amorphous Hf0.6Al0.16Zr0.16Ba0.08O1.84 by r²SCAN+rVV10 (remark: a learned potential made the glass) → mass per unit volume 7.52 g/cm³
ringwoodite (magnesium orthosilicate) by SCAN → enthalpy of formation -3.12 eV per atom [lab value: formation enthalpy -2130 kJ/mol (298.15 K)]
Ni4CuGa3 in P4/mmm by r2SCAN → atomic volume 11.6 Å^3/atom
Eu2MnH6 in P-3m1, No. 164, on the lattice of Eu2MgH6 by HSE06 (remark: doubtful) → calculated band-gap energy 1.68 eV
silica in Cmc21, No. 36 by r²SCAN+rVV10 → theoretical density 1.99 g/cm³, energy above the convex hull of competing phases 31 meV atom⁻¹, E_coh 6.53 eV per atom [lab value: SiO2 (amorphous, fused quartz): density 2200 kg/m³ (298 K); SiO2 (quartz, P3121): cohesive energy 446 kcal/mol (298 K)]
GeSi3C in R-3m, No. 166, neutral Si-on-C antisite, 40-atom cell, from the pure elements by r²SCAN+SOC → E_f -1.91 eV
NaCdAs in Pnma, No. 62, Na interstitial, in the growth that favours it most by r²SCAN with HSE06 band edges → energy of defect formation with the Fermi level at the gap centre 0.94 eV
Na3AlF6 in I4/mmm, at 10 GPa by LDA → electron band mass 0.59 mₑ